LaN (Pmmn) by DFT (r2SCAN) => bulk modulus B0 121 GPa; vs experiment: LaN (Fm-3m): bulk modulus 135.5 GPa (powder, high-pressure XRD)
CuSe₆Br₂ (P1̄, triclinic) by r2SCAN+rVV10 => volume per atom 25.8 Å3/atom